Computed values

Formula, Space group, Case, Theory, Atomic volume [A^3/atom], measured
AgTlMnTe2, F222, at 1 GPa, MACE-MPA-0 (machine-learned potential), 28.3, -
Cu4P3S4, No. 2, -0.8% biaxial strain in the (001) plane, MACE-MPA-0 (machine-learned potential), 18.9, -
orthorhombic HoCoO3, -, -, vdW-DF2, 11.1, volume 10.27 Å³/atom (diffraction)
Sc2Zr3N4, No. 164, -, DFT-r2SCAN, 13.4, -
Li5AuO4, No. 12, -, PBE0, 10.1, -
Rb2LiPdF6, No. 139, -, DFT-r2SCAN, 14.3, -
CsMn5Se8, C2/m, -, DFT-r2SCAN, 23.1, -
Zr8Al, I4/mmm, -, DFT-r2SCAN, 22.4, -
RbAgSiF6, No. 149, -, DFT-r2SCAN, 17.1, -
NaAg2SbCl8, No. 2, -, r2SCAN+rVV10, 24.9, -
FePb2C6N6, No. 147, -, r2SCAN+rVV10, 15.4, -
Pd3Bi2Se, No. 15, -, DFT-r2SCAN, 20.4, -